Computed values

Q: What does r2SCAN give for La2O2Se [P-3m1, trigonal] (remark: without LO-TO splitting)?
A: The highest zone-center phonon is 391 cm⁻¹.

Q: What does r2SCAN give for HfSeH2 [Pmn21, orthorhombic] (remark: without LO-TO splitting)?
A: The highest zone-center phonon is 1434 cm⁻¹.

Task: estimate the r2SCAN result for Fe8Pd [I4/mmm, tetragonal] (remark: without LO-TO splitting).
Answer: highest zone-center phonon 316 cm⁻¹

Task: estimate the r2SCAN result for Hf3GeO8 [Immm] (remark: without LO-TO splitting).
Answer: highest zone-center phonon 823 cm⁻¹

Q: What does r²SCAN+rVV10 give for Na3HoCl6 [P21/c] (remark: without LO-TO splitting)?
A: The highest zone-center phonon is 280 cm⁻¹.

Task: estimate the r2SCAN result for AlTi2C [R-3m, rhombohedral] ((11-20) in-plane biaxial strain of -1%) (remark: without LO-TO splitting).
Answer: highest zone-center phonon 668 cm⁻¹

Q: What does MACE-MPA-0 (machine-learned potential) give for PbThRbCsS4 [P2/m, monoclinic] (remark: without LO-TO splitting)?
A: The highest zone-center phonon is 269 cm⁻¹.

Task: estimate the r²SCAN+rVV10 result for SnP2Se3S3 [R3, rhombohedral] (remark: without LO-TO splitting).
Answer: highest zone-center phonon 544 cm⁻¹

Task: estimate the SOGGA result for YLa2Mg [P4mm, tetragonal] ((001) in-plane biaxial strain of +1.6%) (remark: without LO-TO splitting).
Answer: highest zone-center phonon 207 cm⁻¹

Measurements on Mg (P63/mmc) find a highest zone-centre phonon of 7.23 THz (hcp, 290 K, Γ3+ mode, from force-constant fit to measured phonon data).
Q: What does LAK give for alpha-Mg (remark: without LO-TO splitting)?
A: The highest zone-center phonon is 261 cm⁻¹.

When unstrained CaSO4 (Cmcm) is measured, the highest zone-centre phonon is 1160 cm⁻¹ (Raman).
Q: What does r2SCAN give for anhydrite (CaSO4) [Cmcm] (-0.8% uniaxial strain along [100]) (remark: without LO-TO splitting)?
A: The highest zone-center phonon is 1155 cm⁻¹.

Task: estimate the r²SCAN+U result for CaBiCr2O8 [F222] (remark: has imaginary modes; without LO-TO splitting).
Answer: highest zone-center phonon 889 cm⁻¹

Q: What does r²SCAN+U give for Mo2FeBi3O12 [C2/c, monoclinic] (remark: without LO-TO splitting)?
A: The highest zone-center phonon is 899 cm⁻¹.

Q: What does SevenNet-0+D3(BJ) (machine-learned potential) give for C4H6I2N2Zn [Cmcm] (at 1 GPa) (remark: without LO-TO splitting)?
A: The highest zone-center phonon is 3183 cm⁻¹.

Q: What does PBEsol give for GaSbO3 [R3m, rhombohedral] (remark: without LO-TO splitting)?
A: The highest zone-center phonon is 663 cm⁻¹.

Task: estimate the EAM (force field) result for Ni4Mo [R-3m, rhombohedral] (remark: without LO-TO splitting).
Answer: highest zone-center phonon 289 cm⁻¹